1. PdRe2O8 [P-3, #147]: r2SCAN+rVV10 mean electron mass 9.20 m_e
2. La4ScMg [P4/mmm, #123]: DFT (r2SCAN) interband ε2 (0.5 eV) 72, interband ε2 (0.75 eV) 52, interband ε2 (1 eV) 47, interband ε2 (1.25 eV) 46, interband ε2 (1.5 eV) 33, interband ε2 (2 eV) 21
3. Co7Pt [P-6m2, #187]: DFT (r2SCAN) density 11.11 g/cm³, cohesive energy 4.83 eV/atom, states at Fermi level 0.76 per eV per atom
4. MgCN2 [P6_3/mmc, #194], under 1.5 GPa: DFT-PBEsol lowest optical phonon at the zone centre (negative if imaginary) 14.70 cm⁻¹, mean lattice thermal conductivity at 300 K 21.70 W/(m K), lattice thermal conductivity across the c axis at 300 K 22.28 W/(m K), lattice thermal conductivity along the c axis at 300 K 20.52 W/(m K), mean lattice thermal conductivity at 300 K with a single isotope of each element 22.27 W/(m K)
5. zinc-blende BP, -3% (110) biaxial strain: BLYP volume 11.6 Å³/atom; vs measured: unstrained BP (F-43m): volume = 11.68 Å³/atom (diffraction)
6. Ac2GeF8 [C2, #5]: DFT (r2SCAN) computed least direct gap 5.23 eV, computed band gap with spin-orbit coupling 4.85 eV
7. TmScO2Te [P2_1/m, #11]: r2SCAN shifted to the HSE06 gap (remark: 4f levels left out) computed onset above band gap 1.10 eV, onset of direct absorption at 10 per μm 3.86 eV, direct absorption at 589 nm 0.00 per μm, efficiency of an ideal solar cell 0.5 μm thick by direct absorption 1.9 %
8. Ag2ZnSiS4(010)/Bi2O2Te(101): r2SCAN+rVV10 with HSE06 band edges valence offset (film less substrate) -0.948 eV, conduction offset (film less substrate) 1.83 eV
9. MgTa2O6 [C2/m, #12]: MACE-MPA-0 (machine-learned potential) lowest optical phonon at the zone centre (negative if imaginary) -96.54 cm⁻¹
10. C6H6N4S2 [P2_1/c, #14]: r2SCAN+rVV10 electron density of states mass 7.7 m_e, effective density of conduction states at 300 K 5.3e+20 per cm³, distance to the next conduction band 0.00 eV, hole mass 3.8 m_e, hole density of states mass 5.5 m_e, effective density of valence states at 300 K 3.2e+20 per cm³
11. rutile GeO2 [P42/mnm], interstitial H, in the growth that favours it most: r2SCAN with HSE06 band edges formation energy with Fermi level at valence band top (charge +1) -1.40 eV, formation energy with Fermi level at valence band top (charge 0) 2.31 eV
12. HfTi2Al [Cmcm, #63]: DFT (r2SCAN) states at the Fermi level per eV per atom of its element (Hf 5d) 0.33, states at the Fermi level per eV per atom of its element (Ti 3d) 0.44, states at the Fermi level per eV per atom of its element (Al 3p) 0.080
13. breyite (CaSiO3) [P-1], Ta substituting for Ca (site 2 of 3), 1 in 6: DFT-PBEsol net spin moment of the cell 3 μB
14. tetragonal Ta [P-42_1m, #113], temperature: 300 K: DFT (r2SCAN) median free path (heat carriers) 39 nm, median speed (heat carriers) 1.9 km/s, median lifetime (heat carriers) 19 ps
15. KAg2SbS4 [I-42m, #121]: HSE06 with spin–orbit coupling undoped Seebeck coefficient (a, 600 K) -339 μV/K, undoped Seebeck coefficient (a, 900 K) -229 μV/K, undoped Seebeck coefficient (c, 600 K) -570 μV/K, undoped Seebeck coefficient (c, 900 K) -392 μV/K
16. LiCu2SbS4 [I-42m, #121]: HSE06+D3 computed least direct gap 1.54 eV, computed band gap with spin-orbit coupling 1.53 eV, density 4.14 g/cm³, energy above competing phases 2 meV/atom